First-principles data

Crystal	Symmetry	System	lab value	Method	Result
NaPt2B2	Fddd	-	-	r2SCAN	ρ 9.70 g/cm3; signed distance to the hull of all other phases (positive above) 48 meV atom⁻¹; E_coh 5.30 eV atom⁻¹; N(E_F) 0.27 per eV per atom
SCl3F3	I-4	-	-	r²SCAN+D4	theoretical smallest direct gap 3.21 eV
In3P2Sb	I-4m2	-	-	HSE06	theoretical minimum direct band gap 0.540 eV
La2Rh2Au	Cmmm	-	-	r2SCAN	signed distance to the hull of all other phases (positive above) 8 meV atom⁻¹; N(E_F) 0.55 per eV per atom
CuI	-	sheet, two layers, parallel, I over I	-	PBE+D3(BJ)	interlayer binding energy E_b of the two sheets 0.220 J m⁻²
fluorite CdF2	Fm-3m	-	smallest direct gap = 8.7 eV	GW (G₀W₀@PBE)	theoretical minimum direct band gap 6.170 eV
ZrMnAl	Imma	-	-	r2SCAN	ρ 5.51 g/cm3; E_coh 4.59 eV atom⁻¹; N(E_F) 0.68 per eV per atom
Cs2HgSn	Cmcm	spin-paired calculation	-	r2SCAN	ρ 5.20 g/cm3; E_coh 1.62 eV atom⁻¹
cubic barium fluoride	-	uniaxial strain ∥ [001]: -1.2%	unstrained BaF2 (Fm-3m): volume = 19.86 Å³/atom (diffraction)	vdW-DF	V/N 20 Å³/atom
ThUO2N2	R-3m	-	-	r²SCAN+rVV10	ρ 11.02 g/cm3; E_coh 7.43 eV atom⁻¹
Gd2GaGe2	P4/mbm	-	-	r2SCAN	ferromagnetic stabilization energy relative to the lowest competing magnetic order -25 meV per magnetic atom
Ra3Er4O9	R3	-	-	r2SCAN	V/N 17 Å³/atom
tetragonal barium cyanamide	-	-	BaCN2 (phase not stated): formation enthalpy = -63.6 kcal/mol (298 K)	HSE06	formation enthalpy -0.8 eV atom⁻¹
KLiP2O6	P21/c	-	-	r²SCAN, of the electrons alone, at long wavelengths	birefringence magnitude 0.018; index of refraction (n) 1.513
NH4HPI3	P-1	-	-	r²SCAN+D4	V/N 21 Å³/atom
CsNaBi2O4	C2	-	-	HSEsol	V/N 20 Å³/atom
rocksalt barium selenide	Fm-3m	(001) facet, slab thickness = 6.6 Å	BaSe (cubic, Fm-3m): surface ionisation energy = 4.7 eV (298 K, photoelectric threshold)	PBEsol+SOC	E_vac − E_VBM 4.1 eV
PbHg2SeTe2	Cm	-	-	r2SCAN	m_e* 0.18 mₑ
YBiBr6	P312	-	-	r2SCAN	V/N 38 Å³/atom
olivine FePO4	Pnma	-	ordered moment = 4.15 μB (for Fe, at 2 K, by neutron diffraction, on a powder)	r²SCAN+rVV10	maximum local magnetic moment 3.87 Bohr magnetons; spontaneous magnetization 0.00 T; ferromagnetic stabilization energy relative to the lowest competing magnetic order -82 meV per magnetic atom
tantalum pentoxide	I-4	-	Ta2O5 (Pmmm): volume = 12.73 Å³/atom (diffraction)	HSE06	V/N 14 Å³/atom
KScTe2	R-3m	-	-	r²SCAN+rVV10	ρ 4.41 g/cm3; E_coh 4.02 eV atom⁻¹
AlPS4	I-4	-	-	r²SCAN+rVV10	ρ 2.33 g/cm3; signed distance to the hull of all other phases (positive above) -15 meV atom⁻¹; E_coh 3.95 eV atom⁻¹
Cs4PbSBr4	Pmm2	-	-	r²SCAN+rVV10	ρ 4.98 g/cm3; signed distance to the hull of all other phases (positive above) 44 meV atom⁻¹; E_coh 3.26 eV atom⁻¹